DFT results

formula, symmetry, case, observed, functional, remark, top zone-centre optical mode [cm⁻¹]
Li5I2Br3, Cmc21, -, -, r2SCAN+D4, without LO-TO splitting, 367
zircon (ZrSiO4), -, -, "highest zone-centre phonon 1008 cm⁻¹ (zircon, tetragonal, Raman spectroscopy)", PBEsol, without LO-TO splitting, 999
fluorite-type plumbous fluoride, -, -, "highest zone-centre phonon 257 cm⁻¹ (300 K, Raman scattering)", r2SCAN, without LO-TO splitting, 250
NiAl, P4/mmm, on the lattice of NiCu, -, PBEsol, without LO-TO splitting, 355
zinc blende boron monophosphide, -, -, "highest zone-centre phonon 794 cm⁻¹ (zinc blende, 300 K, Raman scattering)", PBEsol, without LO-TO splitting, 810
hexagonal close-packed lutecium, -, P = 1 GPa, -, PBEsol, without LO-TO splitting, 131
ordered ZnSe0.5Te0.5, P-4m2, +2% [001] uniaxial strain, -, PBEsol, without LO-TO splitting, 196
AlTaWTi, F-43m, constrained to the TiWMoAl lattice, -, PBE, without LO-TO splitting, 334